In experiments on ZnSe (F-43m), the electron mobility is 530 cm²/(V s) (300 K, undoped). In experiments on unstrained ZnSe (zincblende, F-43m), the hole mobility is 28 cm²/(V s) (300 K, intrinsic). ZnSe ((001)-plane biaxial strain: +1%) was studied in PBEsol on HSE06 bands + SOC, where its one-third of the trace of the electron mobility tensor at room temperature equals 778.5 cm²/(V s), its mean μ_e in the strained plane at room temperature equals 778.1 cm²/(V s), its 300 K electron mobility, perpendicular to the plane of strain equals 779.2 cm²/(V s), its hole mobility μ_h at room temperature (averaged over directions) equals 82.76 cm²/(V s), its mean in-plane hole mobility at room temperature (plane of strain) equals 73.98 cm²/(V s) and its hole drift mobility perpendicular to the plane of strain (T = 300 K) equals 100.3 cm²/(V s). When unstrained Mg2Si (antifluorite, Fm-3m) is measured, the electron mobility is 400 cm²/(V s) and the hole mobility is 70 cm²/(V s) (298 K). Within PBEsol on HSE06 bands + SOC, antifluorite Mg₂Si (-1.5% [001] uniaxial strain) is found to have a one-third of the trace of the electron mobility tensor at room temperature of 588.6 cm²/(V s), a μ_n (∥ stress, 300 K) of 373.4 cm²/(V s), an average electron mobility perpendicular to the stress at room temperature of 696.2 cm²/(V s), a hole mobility μ_h at room temperature (averaged over directions) of 186.4 cm²/(V s), a hole mobility parallel to the applied stress at room temperature of 197.4 cm²/(V s) and a mean transverse hole mobility μ_h (⊥ loading axis, T = 300 K) of 180.9 cm²/(V s). When BN (cubic, F-43m) is measured, the hole mobility is 500 cm²/(V s) (300 K, p-type, acceptor concentration 5e18 cm-3). When unstrained BN (F-43m) is measured, the electron mobility is 825 cm²/(V s) (295 K, Hall mobility, Hall effect). BN in F-43m (+3.6% uniaxial strain along [001]) was studied in PBEsol on HSE06 bands + SOC, where its one-third of the trace of the electron mobility tensor at room temperature equals 981.7 cm²/(V s), its μ_n (∥ stress, 300 K) equals 1250 cm²/(V s), its average electron mobility perpendicular to the stress at room temperature equals 847.8 cm²/(V s), its hole mobility μ_h at room temperature (averaged over directions) equals 427.5 cm²/(V s), its hole mobility parallel to the applied stress at room temperature equals 470.9 cm²/(V s) and its mean transverse hole mobility μ_h (⊥ loading axis, T = 300 K) equals 405.8 cm²/(V s). Within PBEsol on HSE06 bands + SOC, GaSrSiH in P3m1 ((0001)-plane biaxial strain: +1%) is found to have a one-third of the trace of the electron mobility tensor at room temperature of 247.4 cm²/(V s), a mean μ_e in the strained plane at room temperature of 324.6 cm²/(V s), a 300 K electron mobility, perpendicular to the plane of strain of 92.82 cm²/(V s), a hole mobility μ_h at room temperature (averaged over directions) of 275.7 cm²/(V s), a mean in-plane hole mobility at room temperature (plane of strain) of 303.1 cm²/(V s) and a hole drift mobility perpendicular to the plane of strain (T = 300 K) of 221.0 cm²/(V s). When unstrained AlAs (cubic, F-43m) is measured, the electron mobility is 180 cm²/(V s) (300 K). When unstrained AlAs (zincblende, F-43m) is measured, the hole mobility is 200 cm²/(V s) (300 K, intrinsic). Within PBEsol on HSE06 bands + SOC, zinc-blende AlAs in F-43m (+1.5% uniaxial strain along [001]) is found to have a one-third of the trace of the electron mobility tensor at room temperature of 485.3 cm²/(V s), a μ_n (∥ stress, 300 K) of 619.4 cm²/(V s), an average electron mobility perpendicular to the stress at room temperature of 418.2 cm²/(V s), a hole mobility μ_h at room temperature (averaged over directions) of 235.9 cm²/(V s), a hole mobility parallel to the applied stress at room temperature of 188.5 cm²/(V s) and a mean transverse hole mobility μ_h (⊥ loading axis, T = 300 K) of 259.6 cm²/(V s). Within PBEsol on HSE06 bands + SOC, BaAlGeH in P3m1 is found to have a one-third of the trace of the electron mobility tensor at room temperature of 132.8 cm²/(V s), a basal-plane electron mobility at room temperature of 175.4 cm²/(V s), a μ_e,∥c (300 K) of 47.50 cm²/(V s), a mean μ_e in the strained plane at room temperature of 175.4 cm²/(V s), a 300 K electron mobility, perpendicular to the plane of strain of 47.50 cm²/(V s) and a hole mobility μ_h at room temperature (averaged over directions) of 164.0 cm²/(V s). Within PBEsol on HSE06 bands + SOC, ZnMgO₂ in R3̄m (-1.6% [11̄00] uniaxial strain) is found to have a one-third of the trace of the electron mobility tensor at room temperature of 226.8 cm²/(V s), a μ_n (∥ stress, 300 K) of 219.9 cm²/(V s) and an average electron mobility perpendicular to the stress at room temperature of 230.2 cm²/(V s). Within PBEsol on HSE06 bands + SOC, Cd2STe in P-4m2 is found to have a one-third of the trace of the electron mobility tensor at room temperature of 676.9 cm²/(V s), a basal-plane electron mobility at room temperature of 676.3 cm²/(V s), a μ_e,∥c (300 K) of 678.3 cm²/(V s), a mean μ_e in the strained plane at room temperature of 676.3 cm²/(V s), a 300 K electron mobility, perpendicular to the plane of strain of 678.3 cm²/(V s) and a hole mobility μ_h at room temperature (averaged over directions) of 114.0 cm²/(V s). In experiments on unstrained CdS (P63mc), the hole mobility is 0.005 m²/(V s) (300 K, pure). In experiments on unstrained CdS (sphalerite, F-43m), the electron mobility is 20 cm²/(V s). Within PBEsol on HSE06 bands + SOC, zinc blende CdS in F4̄3m ((111)-plane biaxial strain: +2%) is found to have a one-third of the trace of the electron mobility tensor at room temperature of 376.2 cm²/(V s), a mean μ_e in the strained plane at room temperature of 387.4 cm²/(V s), a 300 K electron mobility, perpendicular to the plane of strain of 353.8 cm²/(V s), a hole mobility μ_h at room temperature (averaged over directions) of 39.34 cm²/(V s), a mean in-plane hole mobility at room temperature (plane of strain) of 20.21 cm²/(V s) and a hole drift mobility perpendicular to the plane of strain (T = 300 K) of 77.61 cm²/(V s). Within PBEsol on HSE06 bands + SOC, antifluorite Na₂S ((001)-plane biaxial strain: +1%) is found to have a one-third of the trace of the electron mobility tensor at room temperature of 81.65 cm²/(V s), a mean μ_e in the strained plane at room temperature of 81.59 cm²/(V s) and a 300 K electron mobility, perpendicular to the plane of strain of 81.77 cm²/(V s). Measurements on unstrained ZnS (cubic, F-43m) find a hole mobility of 0.001 m²/(V s) (298 K). Measurements on unstrained ZnS (zincblende, F-43m) find an electron mobility of 0.014 m²/(V s), or 140 cm²/(V s) (293 K). zinc blende ZnS ((001)-plane biaxial strain: +2.4%) was studied in PBEsol on HSE06 bands + SOC, where its one-third of the trace of the electron mobility tensor at room temperature equals 438.1 cm²/(V s), its mean μ_e in the strained plane at room temperature equals 440.5 cm²/(V s), its 300 K electron mobility, perpendicular to the plane of strain equals 433.5 cm²/(V s), its hole mobility μ_h at room temperature (averaged over directions) equals 69.98 cm²/(V s), its mean in-plane hole mobility at room temperature (plane of strain) equals 58.61 cm²/(V s) and its hole drift mobility perpendicular to the plane of strain (T = 300 K) equals 92.72 cm²/(V s). rock salt MgSe in Fm3̄m (+3% [110] uniaxial strain) was studied in PBEsol on HSE06 bands + SOC, where its one-third of the trace of the electron mobility tensor at room temperature equals 132.4 cm²/(V s), its μ_n (∥ stress, 300 K) equals 164.7 cm²/(V s), its average electron mobility perpendicular to the stress at room temperature equals 116.3 cm²/(V s), its hole mobility μ_h at room temperature (averaged over directions) equals 40.72 cm²/(V s), its hole mobility parallel to the applied stress at room temperature equals 11.10 cm²/(V s) and its mean transverse hole mobility μ_h (⊥ loading axis, T = 300 K) equals 55.53 cm²/(V s). SnGeO4 in I-4m2 was studied in PBEsol on HSE06 bands + SOC, where its one-third of the trace of the electron mobility tensor at room temperature equals 235.6 cm²/(V s), its basal-plane electron mobility at room temperature equals 224.5 cm²/(V s), its μ_e,∥c (300 K) equals 257.8 cm²/(V s), its mean μ_e in the strained plane at room temperature equals 241.2 cm²/(V s) and its 300 K electron mobility, perpendicular to the plane of strain equals 224.5 cm²/(V s). Zn₂STe in P3m1 ((0001)-plane biaxial strain: +1%) was studied in PBEsol on HSE06 bands + SOC, where its one-third of the trace of the electron mobility tensor at room temperature equals 424.2 cm²/(V s), its mean μ_e in the strained plane at room temperature equals 402.7 cm²/(V s), its 300 K electron mobility, perpendicular to the plane of strain equals 467.1 cm²/(V s), its hole mobility μ_h at room temperature (averaged over directions) equals 143.6 cm²/(V s), its mean in-plane hole mobility at room temperature (plane of strain) equals 200.5 cm²/(V s) and its hole drift mobility perpendicular to the plane of strain (T = 300 K) equals 29.79 cm²/(V s). BAlP₂ in R3m was studied in PBEsol on HSE06 bands + SOC, where its one-third of the trace of the electron mobility tensor at room temperature equals 468.1 cm²/(V s), its basal-plane electron mobility at room temperature equals 399.8 cm²/(V s), its μ_e,∥c (300 K) equals 604.5 cm²/(V s), its hole mobility μ_h at room temperature (averaged over directions) equals 275.1 cm²/(V s), its hole drift mobility μ_p (⊥ c, T = 300 K) equals 369.3 cm²/(V s) and its μ_h along c at room temperature equals 86.63 cm²/(V s). MgC₂ in I4/mmm was studied in PBEsol on HSE06 bands + SOC, where its one-third of the trace of the electron mobility tensor at room temperature equals 71.66 cm²/(V s), its basal-plane electron mobility at room temperature equals 56.49 cm²/(V s) and its μ_e,∥c (300 K) equals 102.0 cm²/(V s). As measured, GaN (P63mc) has an electron mobility of 1000 cm²/(V s) (wurtzite), an electron mobility of 0.12 m²/(V s) (hexagonal, 300 K), an electron mobility of 900 cm²/(V s) (2H), a hole mobility of 30 cm²/(V s) (wurtzite), a hole mobility of 10 cm²/(V s) and a hole mobility of 30 cm²/(V s) (wurtzite, highest value). wurtzite GaN in P63mc was studied in PBEsol on HSE06 bands + SOC, where its one-third of the trace of the electron mobility tensor at room temperature equals 1617 cm²/(V s), its basal-plane electron mobility at room temperature equals 1670 cm²/(V s), its μ_e,∥c (300 K) equals 1510 cm²/(V s), its hole mobility μ_h at room temperature (averaged over directions) equals 59.71 cm²/(V s), its hole drift mobility μ_p (⊥ c, T = 300 K) equals 64.87 cm²/(V s) and its μ_h along c at room temperature equals 49.40 cm²/(V s). AlBNAs in R3m ((0001)-plane biaxial strain: -1%) was studied in PBEsol on HSE06 bands + SOC, where its one-third of the trace of the electron mobility tensor at room temperature equals 403.2 cm²/(V s), its mean μ_e in the strained plane at room temperature equals 375.6 cm²/(V s) and its 300 K electron mobility, perpendicular to the plane of strain equals 458.6 cm²/(V s). AlBNP in P3m1 (-1.5% [11̄00] uniaxial strain) was studied in PBEsol on HSE06 bands + SOC, where its one-third of the trace of the electron mobility tensor at room temperature equals 359.1 cm²/(V s), its μ_n (∥ stress, 300 K) equals 295.8 cm²/(V s), its average electron mobility perpendicular to the stress at room temperature equals 390.7 cm²/(V s), its hole mobility μ_h at room temperature (averaged over directions) equals 263.7 cm²/(V s), its hole mobility parallel to the applied stress at room temperature equals 494.2 cm²/(V s) and its mean transverse hole mobility μ_h (⊥ loading axis, T = 300 K) equals 148.4 cm²/(V s). Within PBEsol on HSE06 bands + SOC, T2-Al₂MgC₂ (+2% [112̄0] uniaxial strain) is found to have a one-third of the trace of the electron mobility tensor at room temperature of 198.9 cm²/(V s), a μ_n (∥ stress, 300 K) of 315.5 cm²/(V s), an average electron mobility perpendicular to the stress at room temperature of 140.6 cm²/(V s), a hole mobility μ_h at room temperature (averaged over directions) of 62.62 cm²/(V s), a hole mobility parallel to the applied stress at room temperature of 17.34 cm²/(V s) and a mean transverse hole mobility μ_h (⊥ loading axis, T = 300 K) of 85.26 cm²/(V s). Within PBEsol on HSE06 bands + SOC, YKS₂ in R3̄m is found to have a one-third of the trace of the electron mobility tensor at room temperature of 35.23 cm²/(V s), a basal-plane electron mobility at room temperature of 38.83 cm²/(V s) and a μ_e,∥c (300 K) of 28.04 cm²/(V s). As measured, BP (F-43m) has an electron mobility of 40 cm²/(V s) (300 K) and a hole mobility of 500 cm²/(V s) (300 K, drift mobility, purest material). Within PBEsol on HSE06 bands + SOC, zinc blende BP is found to have a one-third of the trace of the electron mobility tensor at room temperature of 1398 cm²/(V s) and a hole mobility μ_h at room temperature (averaged over directions) of 1015 cm²/(V s). B₂AsSb in R3m (+0.75% [0001] uniaxial strain) was studied in PBEsol on HSE06 bands + SOC, where its one-third of the trace of the electron mobility tensor at room temperature equals 676.4 cm²/(V s), its μ_n (∥ stress, 300 K) equals 718.6 cm²/(V s), its average electron mobility perpendicular to the stress at room temperature equals 655.4 cm²/(V s), its hole mobility μ_h at room temperature (averaged over directions) equals 3207 cm²/(V s), its hole mobility parallel to the applied stress at room temperature equals 1216 cm²/(V s) and its mean transverse hole mobility μ_h (⊥ loading axis, T = 300 K) equals 4203 cm²/(V s). Experimentally, unstrained AlSb (F-43m) has an electron mobility of 200 cm²/(V s) (295 K, Hall mobility). Experimentally, unstrained AlSb (cubic, F-43m) has a hole mobility of 400 cm²/(V s). Within PBEsol on HSE06 bands + SOC, AlSb ((001)-plane biaxial strain: +3%) is found to have a one-third of the trace of the electron mobility tensor at room temperature of 568.5 cm²/(V s), a mean μ_e in the strained plane at room temperature of 744.8 cm²/(V s), a 300 K electron mobility, perpendicular to the plane of strain of 215.8 cm²/(V s), a hole mobility μ_h at room temperature (averaged over directions) of 1376 cm²/(V s), a mean in-plane hole mobility at room temperature (plane of strain) of 1051 cm²/(V s) and a hole drift mobility perpendicular to the plane of strain (T = 300 K) of 2025 cm²/(V s). Within PBEsol on HSE06 bands + SOC, AlBN₂ in R3m ((0001)-plane biaxial strain: -1.5%) is found to have a one-third of the trace of the electron mobility tensor at room temperature of 273.6 cm²/(V s), a mean μ_e in the strained plane at room temperature of 236.8 cm²/(V s) and a 300 K electron mobility, perpendicular to the plane of strain of 347.2 cm²/(V s). Within PBEsol on HSE06 bands + SOC, Al₂InN₃ in I4̄m2 is found to have a one-third of the trace of the electron mobility tensor at room temperature of 714.0 cm²/(V s), a basal-plane electron mobility at room temperature of 675.4 cm²/(V s), a μ_e,∥c (300 K) of 791.2 cm²/(V s), a hole mobility μ_h at room temperature (averaged over directions) of 22.49 cm²/(V s), a hole drift mobility μ_p (⊥ c, T = 300 K) of 23.53 cm²/(V s) and a μ_h along c at room temperature of 20.41 cm²/(V s). Within PBEsol on HSE06 bands + SOC, AlB2P3 in I-4m2 is found to have a one-third of the trace of the electron mobility tensor at room temperature of 325.6 cm²/(V s), a basal-plane electron mobility at room temperature of 352.5 cm²/(V s), a μ_e,∥c (300 K) of 271.8 cm²/(V s), a hole mobility μ_h at room temperature (averaged over directions) of 553.9 cm²/(V s), a hole drift mobility μ_p (⊥ c, T = 300 K) of 561.2 cm²/(V s) and a μ_h along c at room temperature of 539.2 cm²/(V s). Measurements on unstrained InP (F-43m) find an electron mobility of 4600 cm²/(V s) (295 K) and a hole mobility of 200 cm²/(V s) (300 K, handbook's upper value for pure samples). zinc-blende InP in F-43m (-1% uniaxial strain along [111]) was studied in PBEsol on HSE06 bands + SOC, where its one-third of the trace of the electron mobility tensor at room temperature equals 3671 cm²/(V s), its μ_n (∥ stress, 300 K) equals 3597 cm²/(V s), its average electron mobility perpendicular to the stress at room temperature equals 3709 cm²/(V s), its hole mobility μ_h at room temperature (averaged over directions) equals 259.4 cm²/(V s), its hole mobility parallel to the applied stress at room temperature equals 538.0 cm²/(V s) and its mean transverse hole mobility μ_h (⊥ loading axis, T = 300 K) equals 120.1 cm²/(V s). Ga2AlN3 in P3m1 (+1% biaxial strain in the (0001) plane) was studied in PBEsol on HSE06 bands + SOC, where its one-third of the trace of the electron mobility tensor at room temperature equals 1408 cm²/(V s), its mean μ_e in the strained plane at room temperature equals 1456 cm²/(V s), its 300 K electron mobility, perpendicular to the plane of strain equals 1313 cm²/(V s), its hole mobility μ_h at room temperature (averaged over directions) equals 50.17 cm²/(V s), its mean in-plane hole mobility at room temperature (plane of strain) equals 60.26 cm²/(V s) and its hole drift mobility perpendicular to the plane of strain (T = 300 K) equals 30.00 cm²/(V s). In the lab, unstrained MgO (rocksalt, Fm-3m) shows an electron mobility of 10 cm²/(V s) (300 K, Hall mobility). Within PBEsol on HSE06 bands + SOC, MgO ((111)-plane biaxial strain: -2.4%) is found to have a one-third of the trace of the electron mobility tensor at room temperature of 330.1 cm²/(V s), a mean μ_e in the strained plane at room temperature of 324.4 cm²/(V s) and a 300 K electron mobility, perpendicular to the plane of strain of 341.6 cm²/(V s). AlGa₂BN₄ in P4̄2m ((001)-plane biaxial strain: +0.75%) was studied in PBEsol on HSE06 bands + SOC, where its one-third of the trace of the electron mobility tensor at room temperature equals 944.9 cm²/(V s), its mean μ_e in the strained plane at room temperature equals 934.3 cm²/(V s), its 300 K electron mobility, perpendicular to the plane of strain equals 966.1 cm²/(V s), its hole mobility μ_h at room temperature (averaged over directions) equals 70.82 cm²/(V s), its mean in-plane hole mobility at room temperature (plane of strain) equals 71.38 cm²/(V s) and its hole drift mobility perpendicular to the plane of strain (T = 300 K) equals 69.69 cm²/(V s). GeSiC₂ in P4̄m2 (-0.5% [001] uniaxial strain) was studied in PBEsol on HSE06 bands + SOC (remark: doubtful), where its one-third of the trace of the electron mobility tensor at room temperature equals 1355 cm²/(V s), its μ_n (∥ stress, 300 K) equals 2018 cm²/(V s), its average electron mobility perpendicular to the stress at room temperature equals 1024 cm²/(V s), its hole mobility μ_h at room temperature (averaged over directions) equals 362.4 cm²/(V s), its hole mobility parallel to the applied stress at room temperature equals 353.8 cm²/(V s) and its mean transverse hole mobility μ_h (⊥ loading axis, T = 300 K) equals 366.7 cm²/(V s).